formula  symmetry  system  functional  remark  result  lab value
Ca2PI  P3m1  -  DFT-LDA  -  C44 -6.48 GPa  -
HfPtPdZn  I-4m2  -  PET-OMAD-S (machine-learned potential)  -  C44 81.51 GPa; polycrystalline Poisson's ratio ν (Hill average) 0.382  -
body-centered cubic sodium  -  -  MS2  -  C44 5.9 GPa; C66 5.9 GPa  C44 = 4.2 GPa (bcc)
Zn3S2Te  I-4m2  -  PET-OMat-S (machine-learned potential)  -  C44 33.84 GPa; polycrystalline Poisson's ratio ν (Hill average) 0.295; longitudinal wave velocity of the polycrystalline aggregate 4.476 km s⁻¹; transverse sound velocity vt of the polycrystalline aggregate 2.411 km s⁻¹; θD from the mean sound velocity 281.3 K  -
LaYAsSb  R3m  -  MACE-MPA-0 (machine-learned potential)  -  C44 49.94 GPa; polycrystalline Poisson's ratio ν (Hill average) 0.242; longitudinal wave velocity of the polycrystalline aggregate 4.309 km s⁻¹; transverse sound velocity vt of the polycrystalline aggregate 2.512 km s⁻¹; θD from the mean sound velocity 267.6 K  -
Mn5Ga2Al  I4/mmm  -  MACE-MPA-0 (machine-learned potential)  not the ground state  C44 107.6 GPa; polycrystalline Poisson's ratio ν (Hill average) 0.296; longitudinal wave velocity of the polycrystalline aggregate 5.400 km s⁻¹; transverse sound velocity vt of the polycrystalline aggregate 2.906 km s⁻¹; θD from the mean sound velocity 409.0 K  -
Fe4Pt5  I4/mmm  -  MACE-MPA-0 (machine-learned potential)  doubtful: the cell is unstable against strain in DFT  C44 122.0 GPa; polycrystalline Poisson's ratio ν (Hill average) 0.313; longitudinal wave velocity of the polycrystalline aggregate 4.609 km s⁻¹; transverse sound velocity vt of the polycrystalline aggregate 2.404 km s⁻¹; θD from the mean sound velocity 329.5 K  -
Pd2SSe  P-4m2  -  SevenNet-0 (machine-learned potential)  -  C44 9.19 GPa; polycrystalline Poisson's ratio ν (Hill average) 0.435; longitudinal wave velocity of the polycrystalline aggregate 3.974 km s⁻¹; transverse sound velocity vt of the polycrystalline aggregate 1.352 km s⁻¹; θD from the mean sound velocity 165.7 K  -
BaCa2PSb  P4mm  -  hybrid DFT (HSE06)  -  C44 8.10 GPa; polycrystalline Poisson's ratio ν (Hill average) 0.313; longitudinal wave velocity of the polycrystalline aggregate 3.688 km s⁻¹; transverse sound velocity vt of the polycrystalline aggregate 1.925 km s⁻¹; θD from the mean sound velocity 190.2 K  -
TaTi5C3N3  P4mm  -  PET-MAD-S 1.6 (machine-learned potential)  -  C44 147.6 GPa; polycrystalline Poisson's ratio ν (Hill average) 0.226; longitudinal wave velocity of the polycrystalline aggregate 8.468 km s⁻¹; transverse sound velocity vt of the polycrystalline aggregate 5.038 km s⁻¹; θD from the mean sound velocity 769.2 K  -
Al7N2P3As2  R3m  -  PET-OMAD-S (machine-learned potential)  -  C44 36.71 GPa; polycrystalline Poisson's ratio ν (Hill average) 0.322; Vickers hardness predicted by an empirical model 5.555 GPa; longitudinal wave velocity of the polycrystalline aggregate 6.801 km s⁻¹; transverse sound velocity vt of the polycrystalline aggregate 3.484 km s⁻¹; θD from the mean sound velocity 443.4 K  -
Au2NiIn  I4/mmm  -  PET-OMat-S (machine-learned potential)  -  C44 23.58 GPa; polycrystalline Poisson's ratio ν (Hill average) 0.443; longitudinal wave velocity of the polycrystalline aggregate 3.222 km s⁻¹; transverse sound velocity vt of the polycrystalline aggregate 1.027 km s⁻¹; θD from the mean sound velocity 135.7 K  -
HgAlSbSe  R3m  -  DFT (PBEsol)  -  C44 19.74 GPa; polycrystalline Poisson's ratio ν (Hill average) 0.313; longitudinal wave velocity of the polycrystalline aggregate 3.597 km s⁻¹; transverse sound velocity vt of the polycrystalline aggregate 1.876 km s⁻¹; θD from the mean sound velocity 203.4 K  -
lithium orthothiostannate (Li4SnS4)  I-42m  -  PET-OMAD-S (machine-learned potential)  -  C44 11.35 GPa; polycrystalline Poisson's ratio ν (Hill average) 0.270; longitudinal wave velocity of the polycrystalline aggregate 3.877 km s⁻¹; transverse sound velocity vt of the polycrystalline aggregate 2.176 km s⁻¹; θD from the mean sound velocity 261.5 K  -
ScRuNiIn  F-43m  -  DFT (PBEsol)  -  C44 81.44 GPa; polycrystalline Poisson's ratio ν (Hill average) 0.319; longitudinal wave velocity of the polycrystalline aggregate 5.285 km s⁻¹; transverse sound velocity vt of the polycrystalline aggregate 2.727 km s⁻¹; θD from the mean sound velocity 364.9 K  -
Ba2Zn3Si  P-6m2  -  PET-OMAD-S (machine-learned potential)  -  C44 18.16 GPa; polycrystalline Poisson's ratio ν (Hill average) 0.248; longitudinal wave velocity of the polycrystalline aggregate 3.681 km s⁻¹; transverse sound velocity vt of the polycrystalline aggregate 2.131 km s⁻¹; θD from the mean sound velocity 235.6 K  -
InMnGaF6  P312  -  DFT-LDA  -  C44 13.85 GPa; max. atomic spin moment ms 4.407 μB; spin-orbit-induced magnetic anisotropy energy (positive for an easy axis) 0.001 meV per atom; magnetocrystalline anisotropy constant K (K > 0 for an easy axis) 0.015 MJ/m³; orbital contribution to the magnetic moment of the most magnetic element 0.004 μB; polycrystalline Poisson's ratio ν (Hill average) 0.379  -
InAl3PSb3  R3m  -  PET-OMAD-S (machine-learned potential)  -  C44 23.83 GPa; polycrystalline Poisson's ratio ν (Hill average) 0.280; Vickers hardness predicted by an empirical model 4.141 GPa; longitudinal wave velocity of the polycrystalline aggregate 4.526 km s⁻¹; transverse sound velocity vt of the polycrystalline aggregate 2.504 km s⁻¹; θD from the mean sound velocity 273.2 K  -
YTiPt6  P4/mmm  -  MACE-MPA-0 (machine-learned potential)  -  C44 101.8 GPa; polycrystalline Poisson's ratio ν (Hill average) 0.321; longitudinal wave velocity of the polycrystalline aggregate 4.505 km s⁻¹; transverse sound velocity vt of the polycrystalline aggregate 2.312 km s⁻¹; θD from the mean sound velocity 302.6 K  -
V2CO  R3m  -  PET-OMAD-S (machine-learned potential)  -  C44 114.5 GPa; polycrystalline Poisson's ratio ν (Hill average) 0.296; longitudinal wave velocity of the polycrystalline aggregate 8.241 km s⁻¹; transverse sound velocity vt of the polycrystalline aggregate 4.434 km s⁻¹; θD from the mean sound velocity 714.4 K  -
YInSe3  R3m  -  MACE-MPA-0+D3(BJ) (machine-learned potential)  -  C44 12.20 GPa; polycrystalline Poisson's ratio ν (Hill average) 0.296  -
RbSnAs  P3m1  -  PET-OMat-S+D3(BJ) (machine-learned potential)  -  C44 15.54 GPa; polycrystalline Poisson's ratio ν (Hill average) 0.262; longitudinal wave velocity of the polycrystalline aggregate 3.177 km s⁻¹; transverse sound velocity vt of the polycrystalline aggregate 1.803 km s⁻¹; θD from the mean sound velocity 185.6 K  -
Mg2Pb5S5Se2  R3m  -  PET-OMAD-S (machine-learned potential)  -  C44 43.50 GPa; polycrystalline Poisson's ratio ν (Hill average) 0.287; longitudinal wave velocity of the polycrystalline aggregate 3.676 km s⁻¹; transverse sound velocity vt of the polycrystalline aggregate 2.008 km s⁻¹; θD from the mean sound velocity 231.0 K  -
HfZrCu  P4/mmm  -  PET-OMat-S (machine-learned potential)  -  C44 64.21 GPa; polycrystalline Poisson's ratio ν (Hill average) 0.306; longitudinal wave velocity of the polycrystalline aggregate 4.223 km s⁻¹; transverse sound velocity vt of the polycrystalline aggregate 2.233 km s⁻¹; θD from the mean sound velocity 278.1 K  -
Eu4MgIn3  R-3m  at the lattice parameters of Ca4MgIn3  PET-OMat-S (machine-learned potential)  -  C44 15.58 GPa; polycrystalline Poisson's ratio ν (Hill average) 0.313; longitudinal wave velocity of the polycrystalline aggregate 3.006 km s⁻¹; transverse sound velocity vt of the polycrystalline aggregate 1.570 km s⁻¹; θD from the mean sound velocity 170.0 K  -
chalcopyrite copper gallium telluride  -  -  DFT (PBEsol)  -  C44 35.50 GPa; highest Γ-point phonon frequency of the simulation cell 205.1 cm⁻¹; polycrystalline Poisson's ratio ν (Hill average) 0.295; longitudinal wave velocity of the polycrystalline aggregate 3.902 km s⁻¹; transverse sound velocity vt of the polycrystalline aggregate 2.102 km s⁻¹; θD from the mean sound velocity 233.4 K  longitudinal speed of sound = 3.817 km/s, transverse speed of sound = 2.12 km/s (by ultrasonic pulses), Debye temperature = 226 K (chalcopyrite, calorimetric, 0 K value, low-temperature specific heat)
NiMo7  P4/mmm  -  EAM (force field)  -  C44 106.7 GPa; polycrystalline Poisson's ratio ν (Hill average) 0.290; longitudinal wave velocity of the polycrystalline aggregate 6.145 km s⁻¹; transverse sound velocity vt of the polycrystalline aggregate 3.343 km s⁻¹; θD from the mean sound velocity 447.5 K  -
Zr5Ni2Ag  P-4m2  -  SevenNet-0 (machine-learned potential)  -  C44 7.99 GPa; polycrystalline Poisson's ratio ν (Hill average) 0.403; longitudinal wave velocity of the polycrystalline aggregate 3.822 km s⁻¹; transverse sound velocity vt of the polycrystalline aggregate 1.539 km s⁻¹; θD from the mean sound velocity 195.2 K  -
HfPdNiAl  P-6m2  -  PET-OMat-S (machine-learned potential)  -  C44 52.44 GPa; polycrystalline Poisson's ratio ν (Hill average) 0.331; longitudinal wave velocity of the polycrystalline aggregate 4.833 km s⁻¹; transverse sound velocity vt of the polycrystalline aggregate 2.431 km s⁻¹; θD from the mean sound velocity 323.4 K  -
TaWN  P4/nmm  -  PET-OMat-S (machine-learned potential)  -  C44 130.0 GPa; highest Γ-point phonon frequency of the simulation cell 611.3 cm⁻¹; polycrystalline Poisson's ratio ν (Hill average) 0.286; longitudinal wave velocity of the polycrystalline aggregate 5.640 km s⁻¹; transverse sound velocity vt of the polycrystalline aggregate 3.085 km s⁻¹; θD from the mean sound velocity 439.4 K  -
Ta3MnRh4  I4/mmm  -  PET-OMat-S (machine-learned potential)  -  C44 116.4 GPa; polycrystalline Poisson's ratio ν (Hill average) 0.313; longitudinal wave velocity of the polycrystalline aggregate 4.911 km s⁻¹; transverse sound velocity vt of the polycrystalline aggregate 2.561 km s⁻¹; θD from the mean sound velocity 343.7 K  -
Zr2AuAl2  P4/mbm  -  PET-OMat-S (machine-learned potential)  -  C44 100.4 GPa; polycrystalline Poisson's ratio ν (Hill average) 0.215; longitudinal wave velocity of the polycrystalline aggregate 5.302 km s⁻¹; transverse sound velocity vt of the polycrystalline aggregate 3.193 km s⁻¹; θD from the mean sound velocity 394.1 K  -